DFT results

## PuPaCd2O8 (Cmmm)
r2SCAN results
largest spin moment within a sphere: 1.11 μB

## Ag (R-3m)
r2SCAN results
elastic constant (C11): 148 GPa
elastic constant (C12): 90.8 GPa
elastic constant (C13): 72.1 GPa
elastic constant (C33): 165 GPa
elastic constant (C44): 25.1 GPa
elastic constant (C14): 4.1 GPa

## Pm-3m Ni3Ge(100) on I-4 Cu2ZnSnS4(001)
r2SCAN+rVV10 results
remark: this method failed a lab check: work of separation
work of separation: 3.50 J/m²

## Ga8In2Cu (P4/mmm)
r2SCAN results
shear modulus: 10.8 GPa
Young's modulus: 30.2 GPa
Poisson ratio: 0.40
density: 6.62 g/cm³
hydrostatic bulk modulus: 50.6 GPa
universal anisotropy index: 1.4

## Sr4SiAs4 (P42/nmc)
r2SCAN+rVV10 results
energy above hull: 31 meV/atom
cohesive energy: 3.96 eV/atom
density: 4.39 g/cm³

## InZnCsAs2 (C2/m)
r2SCAN+rVV10 results
energy above hull: 3 meV/atom
cohesive energy: 2.73 eV/atom
density: 5.11 g/cm³

## Rh2Eu5 (C2/c)
r2SCAN results
elastic constant (C44): 21.0 GPa
elastic constant (C55): 20.2 GPa
elastic constant (C66): 12.5 GPa
elastic constant (C15): 0.4 GPa
elastic constant (C25): -2.1 GPa
elastic constant (C35): -1.0 GPa

## TaBiO4 (C2/c)
HSE06 results
volume: 13.9 Å³/atom
experimental value: TaBiO4 (Pnna): volume = 13.72 Å³/atom (diffraction)

## Sr2Au7Ga (P-4m2)
r2SCAN results
volume: 22.4 Å³/atom

## DySbO3 (Pnma)
HSE06 results
remark: 4f levels left out
calculated least direct gap: 3.79 eV
calculated band gap with spin-orbit coupling: 3.39 eV

## Bi2Au3Pd2 (P-1)
r2SCAN results
interband ε2 (0.5 eV): 68
interband ε2 (0.75 eV): 51
interband ε2 (1 eV): 42
interband ε2 (1.25 eV): 31
interband ε2 (1.5 eV): 27
interband ε2 (2 eV): 23

## Na2AuSb (Cmcm), 121Sb Mössbauer spectrum
r2SCAN+rVV10 results
isomer shift against InSb (Sb): 0.83 mm/s
quadrupole coupling (Sb): 5.95 mm/s
field gradient Vzz (Sb): -13.6 ×10²¹ V/m²
field gradient's asymmetry (Sb): 0.30